First-principles data

With HSE, we obtain for K3B2As3 (space group Cmcm) an average volume per atom of 28.3 Å³ per atom. With optB86b-vdW, we obtain for CaHN (space group Pnma) an average volume per atom of 11.1 Å³ per atom. With PET-OMAD-S (machine-learned potential), we obtain for CdZn5STe5 (space group Cm) an average volume per atom of 27.4 Å³ per atom. Calculations on Y2PtSi3 (space group Imm2) with r²SCAN yield an average volume per atom of 19.5 Å³ per atom. With r²SCAN, we obtain for InCr2Ti3N4 (space group P6_3/mmc) an average volume per atom of 10.9 Å³ per atom. With M06-SX, we obtain for chalcopyrite ZnSnN2 (space group I-42d) an average volume per atom of 13.3 Å³ per atom. Calculations on Li3UN3 (space group Pm-3m) with HSE yield an average volume per atom of 11.6 Å³ per atom. With GGA-PBEsol, we obtain for PbZnTe2 (space group C2/m) an average volume per atom of 29.8 Å³ per atom. Calculations on Ta2BC (space group Cmcm) with GGA-PBEsol yield an average volume per atom of 11.2 Å³ per atom. Calculations on Mg5ZnO6 (space group P-4m2) with rigid-ion Morse (force field) yield an average volume per atom of 14.9 Å³ per atom. With r²SCAN, we obtain for a substitutionally disordered alloy of GaRhO3 (space group R-3c) an average volume per atom of 10.2 Å³ per atom. With HSE, we obtain for Y2ScRh3Ni3In3 (space group Imm2) (+0.5% biaxial strain in the (010) plane) an average volume per atom of 17.1 Å³ per atom. With PET-MAD-S 1.6 (machine-learned potential), we obtain for Ga2ScB2N5 (space group R3m) an average volume per atom of 9.7 Å³ per atom. With r2SCAN+U, we obtain for TlPb2NpBr8 (space group P2/m) an average volume per atom of 38.4 Å³ per atom. Calculations on W4Mo (space group C2/m) with EAM (force field) yield an average volume per atom of 15.9 Å³ per atom. Calculations on CaPb2Hf3O9 (space group Cmmm) with PET-OMat-S (machine-learned potential) yield an average volume per atom of 14.1 Å³ per atom. Calculations on NaZnBi6 (space group Amm2) with r²SCAN yield an average volume per atom of 33.8 Å³ per atom. With r²SCAN, we obtain for Sr2MnRh4As3 (space group P-4m2) an average volume per atom of 18.5 Å³ per atom. Calculations on Ca2Ni3AlGe4 (space group P-4m2) with r²SCAN yield an average volume per atom of 16.7 Å³ per atom. Calculations on Mg4SeTe3 (space group R3m) with GGA-PBEsol yield an average volume per atom of 31.5 Å³ per atom. Calculations on NiTl6 (space group P4/mmm) with vdW-DF3-opt2 yield an average volume per atom of 26.5 Å³ per atom. Calculations on NiPd2F6 (space group P6_3/mcm) with r2SCAN+U yield an average volume per atom of 15.8 Å³ per atom. With r2SCAN+D3(BJ), we obtain for Se (space group C2/c) (at 2 GPa) an average volume per atom of 26.6 Å³ per atom. In the lab, Se (P21/c) at ambient pressure shows a volume of 30.13 Å³/atom (diffraction). Calculations on VTeSe4 (space group P-1) with r2SCAN+rVV10 yield an average volume per atom of 24.9 Å³ per atom. Calculations on NbRu2Zn (space group Fm-3m) with HSE yield an average volume per atom of 14.4 Å³ per atom. With r2SCAN+rVV10, we obtain for CoTa2S6 (space group C2/m) an average volume per atom of 18.7 Å³ per atom. With r²SCAN, we obtain for CsNa2Bi (space group Pmmn) (at 3 GPa) an average volume per atom of 30.2 Å³ per atom. Calculations on Fe3CoSi4 (space group P2_1) with r²SCAN yield an average volume per atom of 10.7 Å³ per atom. With r²SCAN, we obtain for YW2Si2C (space group P4/mmm) an average volume per atom of 15.6 Å³ per atom. With r2SCAN+U, we obtain for InV3O8 (space group P1) an average volume per atom of 12.4 Å³ per atom. With r²SCAN, we obtain for Fe5Ge (space group P-3m1) an average volume per atom of 11.9 Å³ per atom. With HSE06+D3(BJ), we obtain for CuF3 (space group C2/m) an average volume per atom of 12.3 Å³ per atom.